Calculated properties

r²SCAN run on Li8Sb2Se (Immm) finished: formation energy = -0.89 eV/atom
HSE06 run on ordered CdS₀.₅Se₀.₅ (Pmmn) finished: energy relative to the I41/amd order = -1.375 meV/atom
r²SCAN run on Sr2Ni2AsP (P-6m2) finished: wavelength (dip in reflectance) = 610 nm, reflectance (dip in reflectance) = 46 %
PBEsol run on In₂Ag₃Pd₃Pt₃Si (Cmm2) finished: lowest optical phonon at the zone centre (negative if imaginary) = 20.44 cm⁻¹
r²SCAN with spin–orbit coupling run on Al₃Fe₂Y (Cmcm) finished: spin magnetisation = 0.43 T
r²SCAN run on Ru₂Y (Fd3̄m) finished: site moments (Y) = -0.05 μB, site moments (Ru) = 0.20 μB
r²SCAN with HSE06 band edges run on AgDy₃GeS₇ (P6₃), Ag-on-Dy antisite, defect formation energy minimized over growth conditions (remark: further charges may be stable) finished: formation energy with Fermi level in mid gap = 0.37 eV
r²SCAN run on NiDy₃Si₂ (Pnma) finished: elastic constant (C11) = 160 GPa, elastic constant (C12) = 57.1 GPa, elastic constant (C13) = 53.2 GPa, elastic constant (C22) = 151 GPa, elastic constant (C23) = 65.3 GPa, elastic constant (C33) = 111 GPa
r²SCAN+U run on Rb2MoOF5 (I4mm) finished: magnetic moment = 0.11 μB/atom
r²SCAN with spin–orbit coupling run on CsBi3Se5 (Pnma) finished: valence spin splitting = 0.00 meV, valence spin splitting coefficient α = 0.00 eV Å, conduction spin splitting = 0.00 meV, conduction spin splitting coefficient α = 0.00 eV Å
r²SCAN run on BaNiCuSb2 (I-4m2) finished: wavelength (dip in reflectance) = 440 nm, reflectance (dip in reflectance) = 35 %
HSE06 run on SnCuPdHf (F4̄3m) finished: lowest optical phonon at the zone centre (negative if imaginary) = 113.9 cm⁻¹
MS2 run on Mg₂Si (magnesium silicide) (Fm3̄m) finished: computed smallest direct gap = 2.435 eV [observed: smallest direct gap 2.17 eV (roughly, at 77 K, by reflectivity)]
r²SCAN run on PtAl₂/3C-SiC(001) Schottky junction finished: interface energy = 1.45 J/m²
r²SCAN+rVV10 run on PaCsTe₂Cl (P2₁/m) finished: nearest neighbours (Pa–Cl) = 2.61 Å, nearest neighbours (Pa–Te) = 3.03 Å, nearest neighbours (Cs–Cl) = 3.38 Å
r²SCAN run on B2 CoTi (211) surface finished: work function = 3.67 eV
r²SCAN run on Ti6Sn5 (P63/mmc) finished: nearest neighbours (Ti–Sn) = 2.82 Å, nearest neighbours (Sn–Sn) = 2.85 Å
r²SCAN run on Li₂NaSb (Fm3̄m) (remark: without LO-TO splitting) finished: highest zone-center phonon = 300 cm-1
r²SCAN run on ScFeBC (P4/nmm) finished: highest NQR line (B) = 0.995 MHz, field gradient Vzz (C) = -2.92 ×10²¹ V/m², field gradient's asymmetry (C) = 0.00
r²SCAN run on Ta₂Sb₄O₁₁ (P1̄) finished: density = 6.78 g/cm³, energy above competing phases = 42 meV/atom, cohesive energy = 5.45 eV/atom
HSE06 run on ZrCuSiAs-type LaZnAsO (P4/nmm), La vacancy finished: transition level above valence band (0/-1) = 0.01 eV, transition level below conduction band (0/-1) = 1.29 eV, transition level above valence band (-1/-2) = 0.06 eV, transition level below conduction band (-1/-2) = 1.25 eV, transition level above valence band (-2/-3) = 0.14 eV, transition level below conduction band (-2/-3) = 1.17 eV
HSEsol run on ordered In₀.₂₅Ga₀.₂₅Al₀.₅P (Amm2) finished: computed band gap = 2.01 eV
r²SCAN run on Mo₃Nb₄Ta (P4/mmm) finished: bulk modulus = 213 GPa
HSE06 run on Mn(HSO₄)₂ (manganese(II) hydrogen sulfate) (P2₁/c) finished: computed band gap = 6.36 eV
r²SCAN run on amorphous O₀.₆₆₆₇Te₀.₃₃₃₃, Zr substituting for Te, site-averaged (remark: the same calculation in HSE06 failed its lab check; a learned potential made the glass) finished: transition level above valence band (+1/0) = 0.28 eV, transition level above valence band (0/-1) = 2.32 eV
r²SCAN run on MgSi₂ (R3̄m) finished: plasma frequency = 4.77 eV, rms Fermi velocity = 8.27 ×10⁵ m/s, resistivity times mean free path = 18.7 ×10⁻¹⁶ Ω m², lowest plasma frequency = 3.95 eV, highest plasma frequency = 6.07 eV, resistivity times mean free path along best axis = 12.6 ×10⁻¹⁶ Ω m²
r²SCAN+rVV10 run on C3H4KN3OS3 (P-1) finished: distance to the next valence band = 0.04 eV
r²SCAN run on Ca₃BSbO₃ (P6₃/mmc) finished: mean electronic relative permittivity = 4.987, long-wavelength refractive index (mean over directions) = 2.233, birefringence (extraordinary less ordinary index) = -0.109
r²SCAN run on Ga₃CuY₂ (P3m1) finished: highest phonon energy = 29 meV
r²SCAN+rVV10 with HSE06 band edges run on I41/a ZrGeO4(001) on I-42d SiO2(001) finished: valence offset (film less substrate) = 0.70 eV, conduction offset (film less substrate) = -1.31 eV
r²SCAN run on AlCuLa₃ (C2/m) finished: resistivity times mean free path along worst axis = 30.2 ×10⁻¹⁶ Ω m²
r²SCAN run on NiFeSrAs₂ (I4̄m2) finished: elastic constant (C11) = 143 GPa, elastic constant (C12) = 30.4 GPa, elastic constant (C13) = 54.2 GPa, elastic constant (C33) = 73.6 GPa, elastic constant (C44) = 33.9 GPa, elastic constant (C66) = 35.1 GPa